Computed values

Experiment gives Al0.75Ga0.25N (alloy, wurtzite, P63mc) a band gap of 5.25 eV (film, 300 K, deep-UV photoluminescence).
Task: estimate the GW (G0W0 from PBE) result for the gallium aluminum nitride GaAl3N4 in P-43m.
Answer: calculated bandgap energy 4.75 eV